{"compound": "Ir6Zn3Zr2Al", "space_group": "#71", "method": "GGA-PBEsol", "cell volume per atom [Å3/atom]": 14.7}
{"compound": "LiFePO4 (lithium iron(II) phosphate)", "space_group": "#62", "method": "AM05", "cell volume per atom [Å3/atom]": 10.3, "measured": "volume 10.41 Å³/atom (diffraction)"}
{"compound": "W2Ru6B", "space_group": "#225", "method": "r²SCAN", "cell volume per atom [Å3/atom]": 13.3}
{"compound": "CaMgZn2Al", "space_group": "#119", "system": "biaxially strained by -0.75% in the (001) plane", "method": "HSE", "cell volume per atom [Å3/atom]": 21.1}
{"compound": "CsAcSe2", "space_group": "#166", "method": "r2SCAN+rVV10", "cell volume per atom [Å3/atom]": 38.2}
{"compound": "Fe3GaRh2O9", "space_group": "#193", "method": "r2SCAN+U", "cell volume per atom [Å3/atom]": 10.7}
{"compound": "Dy2O3 (dysprosium sesquioxide)", "space_group": "#137", "method": "r²SCAN", "cell volume per atom [Å3/atom]": 14.9, "measured": "Dy2O3 (Ia-3): volume 15.01 Å³/atom (diffraction)"}
{"compound": "C16H16N2O3S", "space_group": "#2", "method": "r2SCAN+rVV10", "cell volume per atom [Å3/atom]": 9.4}
{"compound": "La3Bi2Te", "space_group": "Immm", "method": "r²SCAN", "cell volume per atom [Å3/atom]": 36.0}
{"compound": "WTiSi2C4", "space_group": "#156", "system": "ordering with P3m1 symmetry, 10% of pairs unlike", "method": "r²SCAN", "cell volume per atom [Å3/atom]": 11.6}
{"compound": "CdSbS2Br", "space_group": "#12", "method": "r2SCAN+rVV10", "cell volume per atom [Å3/atom]": 24.5, "measured": "volume 24.56 Å³/atom (293 K, diffraction)"}
{"compound": "NaIn(TeO3)2", "space_group": "#61", "method": "r²SCAN", "cell volume per atom [Å3/atom]": 15.1, "measured": "volume 14.96 Å³/atom (298 K, diffraction)"}